Simulation summary

CaNi<sub>5</sub>Cu<sub>7</sub> (#44); r²SCAN; bulk modulus: 145 GPa
KLaO<sub>2</sub> (#166); r²SCAN; bulk modulus: 71 GPa
Y<sub>2</sub>Pt<sub>12</sub>Si<sub>7</sub> (#147); r²SCAN; bulk modulus: 198 GPa
double perovskite Ba2NiMoO6 (Fm-3m); r²SCAN+U; bulk modulus: 144 GPa
Sr<sub>2</sub>Ag<sub>4</sub>Zn<sub>3</sub>Ga (#115); r²SCAN; bulk modulus: 59 GPa
Y<sub>6</sub>Te<sub>2</sub>Se (#12); r²SCAN+rVV10; bulk modulus: 62 GPa
NbTa<sub>2</sub>Ru<sub>3</sub> (#65); HSE06; bulk modulus: 244 GPa
AlSnS2 (I4/mcm); PBEsol; bulk modulus: 43 GPa
Ag5Bi (Cmmm); r²SCAN; bulk modulus: 85 GPa
Be3Cd3Se2Te4 (P3m1); PET-MAD-S 1.6 (machine-learned potential); bulk modulus: 46 GPa
thiospinel zinc thiochromite; optB88-vdW; bulk modulus: 89 GPa; vs measured: bulk modulus 96 GPa (300 K, synchrotron powder XRD in a diamond anvil cell with helium)
Sc<sub>5</sub>Ta<sub>2</sub>N<sub>8</sub> (#71); r²SCAN; bulk modulus: 214 GPa
K2TeBr4 (I4/mmm); r²SCAN; bulk modulus: 12 GPa
YScAu4Ga2 (R-3m); r²SCAN; bulk modulus: 105 GPa
Ga4SnSb2Te (I-42m); r²SCAN+rVV10; bulk modulus: 51 GPa
Sr<sub>2</sub>AlSn<sub>3</sub> (#8); r²SCAN; bulk modulus: 39 GPa
LiGaO2 (P212121); r²SCAN; bulk modulus: 94 GPa
Ca<sub>3</sub>Al<sub>3</sub>SbSi<sub>2</sub>O<sub>14</sub> (#150); r²SCAN; bulk modulus: 118 GPa
ZnAlAsS (#160); PET-OMAD-S (machine-learned potential); bulk modulus: 70 GPa
manganese selenogallate (#121); r²SCAN; bulk modulus: 41 GPa; vs measured: MnGa2Se4 (low-pressure tetragonal phase, I-4): bulk modulus 44 GPa (high-pressure X-ray diffraction)
Y<sub>6</sub>GaP<sub>2</sub>S<sub>3</sub> (#12); r²SCAN; bulk modulus: 84 GPa
Zr<sub>11</sub>Ge<sub>5</sub>O<sub>32</sub> (#81); PBEsol; bulk modulus: 213 GPa
Ti3WGe4Sb4 (P4/nmm); r²SCAN; bulk modulus: 117 GPa
Y<sub>2</sub>MgNi (#123); r²SCAN; bulk modulus: 56 GPa
BiInF<sub>6</sub> (#148); r²SCAN; bulk modulus: 11 GPa
ScIrSi3 (I4mm); r²SCAN; bulk modulus: 139 GPa
rock-salt strontium monotelluride; SCAN; bulk modulus: 37 GPa; vs measured: bulk modulus 39.5 GPa (powder)
Cs<sub>2</sub>Ba<sub>2</sub>AsSb (#99); SevenNet-0 (machine-learned potential) (remark: doubtful: it relaxed to a cell whose proportions differ from the given one's by over 8%); bulk modulus: 15 GPa
GdCu<sub>3</sub>(OH)<sub>6</sub>Cl<sub>3</sub> (#164); r²SCAN; bulk modulus: 65 GPa
K<sub>3</sub>Gd(PO<sub>4</sub>)<sub>2</sub> (#11); r²SCAN; bulk modulus: 60 GPa
SrCa<sub>3</sub>Si<sub>4</sub> (#25); r²SCAN; bulk modulus: 53 GPa
CeNiGe (#194); r²SCAN; bulk modulus: 96 GPa